First-principles data

| formula | symmetry | system | method | remark | calculated band gap [eV] | observed |
|---|---|---|---|---|---|---|
| Na$_3$HfF$_7$ | Cm, no. 8 | - | r2SCAN meta-GGA | - | 7.13 | - |
| YPaPu2N4 | P2/m | - | HSE06 hybrid DFT | - | 0.00 | - |
| BaSrIn$_4$O$_8$ | Pm, no. 6 | - | rSCAN | - | 2.63 | - |
| SrYGa | P4/nmm | - | MS-B86bl | - | 0.00 | - |
| LiSrP | P-6m2 | +2.4% biaxial strain in the (11-20) plane, other dimensions held | DFT (PBEsol) | - | 0.65 | - |
| K-dawsonite (potassium aluminum carbonate hydroxide) | - | - | GW (G₀W₀@r2SCAN) | - | 8.94 | - |
| OsInGa | Fdd2 | - | evGW0 | - | 0.77 | - |
| CsDyS2 | R-3m | - | HSE06 hybrid DFT | 4f levels left out | 2.99 | - |
| Li$_3$ScAt$_6$ | C2/m, no. 12 | - | HSE06 hybrid DFT | - | 2.81 | - |
| MnFe2Pb3 | Cmmm | - | DFT (PBEsol) | - | 0.00 | - |
| BaCoNiP$_2$(100) slab | I$\bar{4}$m2, no. 119 | film thickness 5.7 Å | HSE06 hybrid DFT | - | 0.00 | - |
| Na$_2$PbPuTe$_4$ | P2/m, no. 10 | - | HSE06 hybrid DFT | HSE06 closes the semilocal gap, though in our runs on magnetic salts it nearly always widened so narrow a gap, so its electrons may have settled in another state | 0.00 | - |
| In$_5$PAs$_4$ | I$\bar{4}$m2, no. 119 | - | GW (G₀W₀@HSE06) | - | 0.49 | - |
| Sn$_2$Re$_2$Se$_5$Te$_3$ | P3m1, no. 156 | under 4 GPa pressure | HSE06 hybrid DFT | - | 0.00 | - |
| CaBeB$_{14}$ | Imma, no. 74 | - | HSE06 hybrid DFT | - | 1.42 | - |
| Sc$_4$GeN$_3$ | P6$_3$/mmc, no. 194 | - | HSE06 hybrid DFT | - | 0.00 | - |
| silver telluride (Ag$_2$Te) | P2$_1$2$_1$2$_1$, no. 19 | - | HSE06 hybrid DFT | - | 0.00 | Ag2Te (P21/c): band gap 0.06 eV |
| SrCaSiO$_4$ | P2$_1$/c, no. 14 | disordered solid solution | HSE06 hybrid DFT | - | 6.39 | - |
| YBi$_7$Cd$_{16}$Sb$_8$O$_{48}$ | R3, no. 146 | - | r2SCANh | - | 3.30 | - |
| BiZn6IO12 | Pa-3 | - | HSE06 hybrid DFT | - | 2.05 | - |
| Mo$_3$S$_4$Se$_2$ | Cm, no. 8 | fixed Hf$_3$S$_4$Se$_2$ cell | PBEsol+DMFT | - | 0.00 | - |
| Ca$_2$Pd$_3$Si | R$\bar{3}$m, no. 166 | - | optPBE-vdW | - | 0.00 | - |
| ZrGeO4 | I41/a | - | PBE0 | - | 6.59 | - |
| CaRuP | P4/nmm, no. 129 | - | DFT-LDA | - | 0.00 | - |
| Ba$_4$LiZn$_3$Ge$_4$ | I$\bar{4}$2m, no. 121 | - | HSEsol | - | 0.00 | - |
| Ba$_4$LaRu$_3$O$_{12}$ | C2/m, no. 12 | - | HSE06 hybrid DFT | - | 1.54 | - |
| Tl3UBr2Cl6 | C2/m | - | r2SCAN+rVV10 | - | 0.74 | - |
| YMo$_3$WCu$_3$O$_{12}$ | R$\bar{3}$, no. 148 | - | r2SCAN meta-GGA | - | 0.00 | - |
| nickel metavanadate (NiV$_2$O$_6$) | Amm2, no. 38 | - | HSE06 hybrid DFT | - | 3.23 | - |
| GaTe$_{0.636}$S$_{0.364}$ | P6$_3$/mmc, no. 194 | disordered solid solution | HSE06 hybrid DFT | - | 1.52 | - |
| BeCdZn$_2$Se$_4$ | Pmm2, no. 25 | - | DFT-LDA | - | 1.14 | - |
| BiSc$_3$(BO$_3$)$_4$ | R32, no. 155 | - | HSE06 hybrid DFT | - | 5.23 | - |